Simulation summary

At the r2SCAN meta-GGA level, huntite-type erbium aluminum borate shows a refractive index n⊥ for polarisation normal to c of 1.777 and a refractive index for polarisation parallel to the c-axis of 1.704.
At the r2SCAN+U level, Mg2Mn3O8 in C2/m (at 300 K) shows a median free path ℓ of the phonons that carry heat of 49 nm, a median vg (heat carriers) of 4.7 km/s and a κ-weighted median phonon relaxation time of 9.6 ps.
According to r2SCAN meta-GGA, ScTiSb in I4/mmm has a DOS at the Fermi level of 0.67 per eV per atom.
At the r2SCAN meta-GGA level, tetragonal Ga3MnCa in I-4m2 shows a resistivity–mean free path product along the worst axis of 110 ×10⁻¹⁶ Ω m².
At the r2SCAN meta-GGA level, the (001) orthorhombic Pt3Ta surface in Pmmn shows a WF of 5.24 eV.
According to r2SCAN meta-GGA, tetragonal Na2K2OSe in P4mm ((100) biaxial strain, ε∥ = +1.6%, ε⊥ = 0) has a lowest Γ-point phonon frequency excluding acoustic modes (imaginary reported as negative) of -47.94 cm^-1, an average electronic part of the relative permittivity of 3.387 and an isotropically averaged refractive index n(λ → ∞) of 1.840.
According to r2SCAN with spin–orbit coupling, CB electrons in orthorhombic MoYN3 in Ama2 (remark: The undoped crystal's own electrons and holes change the coefficient by 10 μV/K or more up to 10¹⁸ per cm³ at 900 K, and the second set's often at heavier doping and lower temperature too. Those values hang on the gap, and on giving electrons and holes the same relaxation time. r2SCAN usually makes a gap too narrow. HSE06 gives these bands a gap of 1.98 eV) has a thermoelectric power at 900 K and a carrier density of 1e+18 cm⁻³ of -626 μV K⁻¹, a thermoelectric power at 900 K and a carrier density of 1e+19 cm⁻³ of -452 μV K⁻¹, a thermoelectric power at 900 K and a carrier density of 1e+20 cm⁻³ of -256 μV K⁻¹ and a thermoelectric power at 900 K and a carrier density of 1e+21 cm⁻³ of -76 μV K⁻¹.
At the r2SCAN with HSE06 band edges level, F on O's site in La6MoO12 in R-3 (site 18f at 0.04 0.18 0.89) (remark: further charges may be stable) shows an emission bandwidth at 300 K for hole capture by a center of charge 0 of 0.64 eV.
At the MS2 level, orthorhombic ZnCu2SiS2Se2 in Fmm2 shows an electron band mass of 0.18 m_0.
According to r2SCAN+rVV10 with HSE06 band edges, a fluorine-for-selenium substitution (F_Se) in orthorhombic GaCuLa2Se5 in Cmc2_1 (4a site at (0, 0.31, 0.34)) has a (+/−) defect level above the top of the valence band of 1.23 eV and a (+/−) defect level below the bottom of the conduction band of 0.18 eV.
At the r2SCAN+rVV10 level, cubic GaP(100) covered by tetragonal TaAs(001) shows a shortest interatomic distance across the interface of 2.38 Å.
According to r2SCAN meta-GGA, cubic BiLiRb2F6 in Fm-3m has a theoretical band gap of 5.53 eV.
At the r2SCAN meta-GGA level, the (201) monoclinic Zr4Mg3N7 surface in C2/m shows a specific surface energy of 1.62 J/m².
At the r2SCAN+rVV10 level, orthorhombic Mn3K2Po4 in Ibam shows a calculated density of 5.92 g/cm3, an energy relative to competing phases of -45 meV atom⁻¹ and an atomisation energy per atom of 3.10 eV per atom.
According to r2SCAN meta-GGA, orthorhombic Ag10YBa in Pmmm has an interband contribution to ε2 at 3 eV of 3.8 and an interband contribution to ε2 at 5 eV of 4.8.
According to PBE0, orthorhombic BiCu3O8Se2Cl in Pmmn has an atomic volume of 15.1 Å3/atom. When it is measured, the volume is 14.73 Å³/atom (diffraction).
According to r2SCAN with spin–orbit coupling, tetragonal Al3Ru4B2 in P4/mmm (remark: The undoped crystal's own electrons and holes change the coefficient by 10 μV/K or more up to 10²¹ per cm³ at 300 K, up to 10²¹ at 600 K and up to 10²¹ at 900 K, and the second set's often at heavier doping and lower temperature too. Those values hang on the overlap, and on giving electrons and holes the same relaxation time. r2SCAN can close a real gap. HSE06 gives these bands no gap) has an undoped Seebeck coefficient α at 300 K (scattering rate ∝ DOS) of -3 μV K⁻¹, an undoped Seebeck coefficient α at 600 K (scattering rate ∝ DOS) of -9 μV K⁻¹ and an undoped Seebeck coefficient α at 900 K (scattering rate ∝ DOS) of -18 μV K⁻¹.
At the DFT (PBEsol) level, the (001) tetragonal Pd4Cr surface in I4/m (t_film = 3.9 Å) (remark: not the ground state) shows a net spin moment of 0.63 μB per atom.
According to r2SCAN+U, WOF3 in P212121 (at 600 K) has a 100 × F_cubic/F_harmonic at classical thermal displacements of 25, a percent of heat-carrying phonon scattering due to four-phonon processes of 22 and a percentage of κ_lat carried by phonon coherences of 28.
According to r2SCAN+rVV10, monoclinic CdSbI in P2_1/m has an elastic stiffness constant C44 of 15.4 GPa, an elastic stiffness constant C55 of 6.7 GPa, an elastic stiffness constant C66 of 7.6 GPa, an elastic stiffness constant C15 of 7.1 GPa, an elastic stiffness constant C25 of 3.9 GPa and an elastic stiffness constant C35 of 4.3 GPa.
According to r2SCAN+U, Ca2MnVO7 in Cm has a hole mass 15° off the ab-plane normal of 28 m_0 and an effective hole mass parallel to b of 49 m_0.
According to r2SCAN meta-GGA, trechmannite AgAsS2 has an electron band mass of 1.60 m_0.
According to rVV10, C2H4Sb4 in P21/c has an electronic density of states near the Fermi level (within about 0.4 eV) of 0.174 states/eV per atom.
According to r2SCAN meta-GGA, orthorhombic Sc4CsGeN3 in Cmcm has a surface energy of the most stable facet and termination of 0.05 J/m² and a work function ϕ of the energetically favoured termination of the easiest-to-form crystal face of 1.17 eV.
At the HSE06 hybrid DFT level, a manganese-for-titanium substitution (Mn_Ti) in glassy TiO2 (mean of the individual site values) (remark: this method missed its lab check; a learned potential made the glass) shows an E_vert(0→-1) referenced to the valence band maximum of 3.46 eV, an energy separation from the vertical 0 → -1 level up to the conduction band edge of 0.78 eV, an E_vert(-1→0) referenced to the valence band maximum of 0.62 eV and an energy separation from the vertical -1 → 0 level up to the conduction band edge of 3.63 eV.
According to r2SCAN+rVV10 with HSE06 band edges, 4H SiC(10-10) deposited on orthorhombic AlGaN2(010) [wurtzite (10-10)] has a valence band offset of SiC with respect to AlGaN2 of 1.03 eV and a conduction band offset of SiC with respect to AlGaN2 of -0.220 eV.
At the r2SCAN shifted to the HSE06 gap with spin–orbit coupling level, rhombohedral CsGeAt3 in R3m shows a theoretical energy difference ΔE (absorption onset minus band gap) of 0.04 eV, a photon energy hν at the 10 per micron onset of direct absorption of 1.20 eV, an α_dir(589 nm) of 34 per μm and a theoretical maximum power conversion efficiency of a 0.5 μm thick solar cell from direct absorption of 9.4 %.
According to r2SCAN+rVV10 with HSE06 band edges, a sulfur-for-phosphorus substitution (S_P) in monoclinic CdSbP in C2 (defect formation energy minimized over growth conditions) has a formation energy at the VBM for charge state +1 of 0.68 eV, a formation energy at the VBM for charge state 0 of 1.39 eV and a formation energy at the VBM for charge state -1 of 2.44 eV.
According to r2SCAN meta-GGA, monoclinic AuLa2Ge2 in C2/m has a theoretical SOC-corrected band gap of 0.00 eV.
At the r2SCAN meta-GGA level, HfTi2Ni4Sb4 in I-42m shows a refractive index n⊥ for polarisation normal to c of 4.400 and a refractive index for polarisation parallel to the c-axis of 4.367.
According to r2SCAN meta-GGA, trigonal ordered Ga0.25Al0.75P in P3m1 has a lowest Γ-point phonon frequency excluding acoustic modes (imaginary reported as negative) of 76.29 cm^-1, an average electronic part of the relative permittivity of 7.839, an isotropically averaged refractive index n(λ → ∞) of 2.800 and an extraordinary minus ordinary refractive index of 0.045.
At the r2SCAN meta-GGA level, Y3Pt4In7 in C2/m shows a bare intraband plasma frequency ħω_p of 3.60 eV, a minimum unscreened plasma energy over polarizations of 2.62 eV, an energy of the lowest-lying plasmon of 12.79 eV, a Q_LSP (−ε′/ε″) at 633 nm of 0.49, a fraction of incident sunlight absorbed by an opaque specimen of 37 % and a T_vis of a 10 nm film of 28 %.